Computed values

1. K2Mg(SeO3)2 (R-3m): HSE volume 15 Å^3/atom
2. LuOsB2 (Pnma): r²SCAN theoretical density 13.50 g/cm³, signed distance to the hull of all other phases (positive above) -4 meV atom⁻¹, cohesive energy 6.89 eV/atom, electronic density of states at the Fermi level N(EF) 0.34 per eV per atom
3. InCuS2 (P3m1): GGA-PBEsol volume 19 Å^3/atom [expt.: InCuS2 (I-42d): volume = 21.04 Å³/atom (diffraction)]
4. CdI2-type GeI2 (P-3m1): HSE calculated minimum direct band gap 2.56 eV [expt.: band gap = 2.59 eV (optical measurement)]